- SnO (space group P-62m): LDA average volume per atom 15.9 Å^3/atom; vs experiment: SnO (P4/nmm): volume 17.46 Å³/atom (diffraction)
- monoclinic CoGe, (0 1 0) surface, CoGe-terminated, with CoGe beneath: r2SCAN out-of-plane displacement of outer cobalt atoms (positive away from the slab centre) -0.10 Å, out-of-plane displacement of outer germanium atoms (positive away from the slab centre) 0.04 Å
- magnesium gallium aluminum telluride (MgGaAlTe4) (space group I-4, #82): a calculation of effective masses (r2SCAN on HSE06's structure, without spin-orbit coupling) energy separation to the next band at the valence band maximum 0.00 eV
- FrZnVP6O18 (space group P1, #1): HSE06 max. abs. magnetic moment per V atom (within atomic spheres) 1.58 μ_B
- Bi2InS4F (space group C2/m, #12): r2SCAN computed volumetric deformation potential of the energy gap 3.38 eV, computed volume deformation potential of the minimum direct band gap 5.31 eV
- MgCdSi2P4 (space group I-4, #82): r2SCAN E_above_hull 0.0 meV/atom, E_coh 3.62 eV atom⁻¹, crystal density 3.13 g/cm3
- intermetallic PtAg2 (space group P-3m1, #164): r2SCAN bulk elastic modulus 154 GPa
- intermetallic MgPd2 (space group Pnma, #62), (1 0 0) surface, t_film = 10.9 Å: HSE06 WF 4.34 eV